DFT results

compound, space group, system, functional, coefficient of the T-linear term in the electronic heat capacity [mJ/(mol K²)], lab value
YCoBi2, #129, -, PBEsol+DMFT, 23.312, -
Heusler NbCo2Al, -, -, PBEsol+DMFT, 25.776, -
cubic SrVO3, #221, +6.75% shear deformation between [110] and [001], PBEsol+DMFT, 7.865, "SrVO3 (Pm-3m): Sommerfeld coefficient 8.2 mJ/(mol K²) (from about 0.5 to 20 K, by heat-pulse calorimetry, on a polycrystal)"
ZrVSn, #139, -, PBEsol+DMFT, 6.543, -
ZrV2C2, Immm, -, PBEsol+DMFT, 4.770, -
NbMo3Se7Te, #156, "(0001) biaxial strain, ε∥ = +2%, ε⊥ = 0", PBEsol+DMFT, 8.66, -
WCo, P-1, -, PBEsol+DMFT, 4.698, -
CoAg2Cu, #160, "(11-20) surface, 4.1 Å thin film", PBEsol+DMFT, 33.976, -